First-principles data

Task: estimate the r2SCAN result for TiFeNi6 [P4/mmm].
Answer: imaginary part of the dielectric constant due to interband transitions at 3 eV 20 and imaginary part of the dielectric constant due to interband transitions at 5 eV 6.9

Q: What does r2SCAN give for PmSmO2Cl2 [P4mm, tetragonal] (remark: 4f levels left out)?
A: The ΔE_hull is 0.0 meV atom⁻¹ and the mass per unit volume is 6.11 g/cm3.

Task: estimate the PBEsol result for Co2AgGa2 [P-3m1, trigonal].
Answer: magnetic moment 0.1 Bohr magnetons per atom

Q: What does r2SCAN give for Rh4SiAs3 [Pm, monoclinic]?
A: The closest Rh–Si contact distance is 2.36 Å and the closest Rh–As contact distance is 2.43 Å.

Task: estimate the SOGGA result for Y2InS [R-3m].
Answer: N(E) within ~0.2 eV of EF 0.473 states/eV per atom

Task: estimate the r²SCAN+D3(BJ) result for Na2Ga2SSe3 [R3m, rhombohedral].
Answer: mass per unit volume 3.755 g/cm3, mean nearest-neighbour (NN) spacing 2.653 Å, a 3.722 Å, lattice parameter c 50.25 Å and average distance from the Na site to its 4 nearest neighbors 2.900 Å

Q: What does r²SCAN+rVV10 give for CO2-I?
A: The number of electrons in occupied 2p states per C atom is 1.7, the barycentre of the filled part of the C 2p band referenced to the valence band edge Ev is -4.11 eV, the number of electrons in occupied 2p states per O atom is 4.5 and the barycentre of the filled part of the O 2p band referenced to the valence band edge Ev is -2.64 eV.

Task: estimate the r2SCAN result for La2AgGa3 [Fmmm, orthorhombic].
Answer: bare plasma frequency ωpl 2.82 eV, Fermi-surface rms average of vF 3.25 ×10⁵ m/s, interconnect figure of merit ρλ 22.6 ×10⁻¹⁶ Ω m², lowest plasma frequency ωp 2.57 eV, highest plasma frequency ωp in any direction 3.03 eV and product of resistivity and electron mean free path along the most favourable axis 17.5 ×10⁻¹⁶ Ω m²

Task: estimate the LDA result for MnPd8 [I4/mmm] (-1.5% biaxial strain in the (110) plane).
Answer: calculated energy band gap 0.0 eV

Q: What does r²SCAN+rVV10 with HSE06 band edges give for a V_Te center in TlBiTe2 [R-3m, rhombohedral] (growth conditions most conducive to defect formation) (remark: further charges may be stable)?
A: The formation energy at the VBM for charge state +2 is 0.50 eV, the formation energy at the VBM for charge state +1 is 1.04 eV, the formation energy at the VBM for charge state 0 is 1.36 eV, the formation energy at the VBM for charge state -1 is 2.13 eV and the formation energy at the VBM for charge state -2 is 2.41 eV.

Task: estimate the r²SCAN with HSE06 band edges result for a N_O center in HfTiO4 [P-1, triclinic] (site multiplicity 2, Wyckoff letter i, coordinates 0.22, 0.08, 0.88) (remark: further charges may be stable).
Answer: charge-state transition level (1+/3+) referenced to the VBM 1.63 eV, charge-state transition level (1+/3+) under the CBM 3.28 eV, charge-state transition level (0/1+) referenced to the VBM 1.68 eV, charge-state transition level (0/1+) under the CBM 3.23 eV, charge-state transition level (1−/0) referenced to the VBM 2.17 eV and charge-state transition level (1−/0) under the CBM 2.75 eV

Task: estimate the r²SCAN+SOC result for CsTe2O6 [R-3m, rhombohedral].
Answer: spin splitting of the valence band 0.00 meV, valence-band spin-splitting constant 0.00 eV Å, spin splitting of the conduction band 0.00 meV and conduction-band spin-splitting coefficient α 0.00 eV Å

Task: estimate the r2SCAN result for Ho2ZrS5 [Pnma].
Answer: me* 0.85 m0

Q: What does r2SCAN give for a V_Al× center in MoAl5 [P6_322, hexagonal] (6g position, fractional coordinates 0.66, 0, 0, Al-rich chemical potential)?
A: The unrelaxed formation energy E_f is 2.35 eV and the ΔM_tot is 0.0 Bohr magnetons.

Q: What does PBEsol give for Ba4RuAu [C2/m, monoclinic] (remark: without LO-TO splitting)?
A: The maximum zone-center phonon frequency (no LO-TO splitting) is 104 cm⁻¹.

Task: estimate the r2SCAN result for Ca2AuGa5 [Cmcm, orthorhombic].
Answer: imaginary part of the dielectric constant due to interband transitions at 0.5 eV 50, imaginary part of the dielectric constant due to interband transitions at 0.75 eV 53, imaginary part of the dielectric constant due to interband transitions at 1 eV 53, imaginary part of the dielectric constant due to interband transitions at 1.25 eV 34, imaginary part of the dielectric constant due to interband transitions at 1.5 eV 32 and imaginary part of the dielectric constant due to interband transitions at 2 eV 26

Q: What does r²SCAN+rVV10 give for Na2SnSe3 [C2/m]?
A: The calculated energy band gap is 1.2 eV.

Task: estimate the r2SCAN result for Mn2FeRu [I4/mmm, tetragonal].
Answer: largest atomic magnetic moment 3.43 Bohr magnetons, net magnetization 0.00 T and Fermi-level spin polarization magnitude 0.00 %

Q: What does r2SCAN give for CsLiRe2O8 [P-3m1, trigonal]?
A: The average Bader volume of Cs is 34.7 Å^3, the average Bader volume of Li is 3.1 Å^3, the average Bader volume of Re is 12.4 Å^3 and the average Bader volume of O is 18.8 Å^3.

Task: estimate the the Bethe-Salpeter equation for an X-ray absorption spectrum (on r²SCAN's bands) result for CeTi2O6 [C2/c, monoclinic] (remark: at one of O's 3 sites).
Answer: X-ray absorption cross section at the first maximum of the oxygen K edge from the Bethe–Salpeter equation 1.84 Mb

Task: estimate the r2SCAN result for PtAuBi [F-43m].
Answer: DOS at the Fermi level (SOC included) 0.42 per eV per atom

Task: estimate the HSE06 result for LiAlS2 [R-3m, rhombohedral] (remark: doubtful).
Answer: mh* (harmonic average over directions) 0.728 m0

Q: What does r²SCAN+U give for CuInF5 [C2/c, monoclinic]?
A: The closest Cu–F contact distance is 1.89 Å and the closest In–F contact distance is 2.05 Å.

Q: What does r2SCAN give for Li10AuN3 [P-6m2, hexagonal]?
A: The ΔE_hull is 8 meV atom⁻¹, the E_coh per atom is 2.85 eV per atom, the mass per unit volume is 2.90 g/cm3 and the DFT+SOC formation energy is -0.443 eV per atom.

Task: estimate the r²SCAN+rVV10 result for InAsTe3 [P2_1/m, monoclinic] (at T = 300 K).
Answer: lattice contribution to the thermal conductivity 1.1 W/mK, isotopically pure κph 1.1 W/mK, phonon thermal conductivity κph in grains of size 100 nm 0.86 W/mK, lattice thermal diffusivity 0.82 mm²/s, constant-volume volumetric heat capacity ρc_v 1.35 MJ/(m³ K) and heat-capacity-weighted mean anharmonic linewidth relative to frequency (%) 5.0

When ZrSiO4 (zircon, tetragonal, I41/amd) is measured, the highest zone-centre phonon is 1008 cm⁻¹ (Raman spectroscopy).
Q: What does PBEsol give for ZrSiO4 [P4/nbm, tetragonal] (remark: without LO-TO splitting)?
A: The maximum zone-center phonon frequency (no LO-TO splitting) is 887 cm⁻¹.

Q: What does r²SCAN+rVV10 give for Sb2TeSe2 [R-3m, rhombohedral]?
A: The ab-plane effective electron mass is 0.11 m0 and the electron effective mass me* along the c direction is 0.25 m0.

Q: What does r2SCAN give for La4CoInTe [Cmcm, orthorhombic]?
A: The In quadrupolar coupling magnitude is 24.8 MHz, the frequency of the uppermost In NQR line is 4.05 MHz, the electric field gradient (EFG) Vzz at tellurium nuclei is -2.55 ×10²¹ V/m² and the asymmetry parameter η of the Te EFG tensor is 0.96.

Task: estimate the PBEsol+DMFT result for IrCo5Ag2 [Amm2, orthorhombic] (-0.5% uniaxial strain parallel to [001]).
Answer: maximum long-time d-shell magnetic moment in the paramagnetic phase 1.582 Bohr magnetons and largest instantaneous d-shell moment m_inst 1.851 Bohr magnetons

Q: What does LDA (VWN) give for La4PtNi3 [Pmm2, orthorhombic]?
A: The calculated energy band gap is 0.0 eV.

Q: What does the study of a defect (r²SCAN+rVV10, against HSE06's band edges) give for a Fe_As center in TlAgPbAs2S5 [P-1, triclinic]?
A: The energy of formation of the defect with the Fermi energy at the gap centre, in the growth limit that favours it is 1.23 eV.

Task: estimate the r²SCAN+U result for Ba2MgMo4(P2O7)4 [P1, triclinic].
Answer: E(VB) − E(VB−1) in the spin channel of the valence-band maximum 0.71 eV and E_VBM − E_VBM(opposite spin) 0.27 eV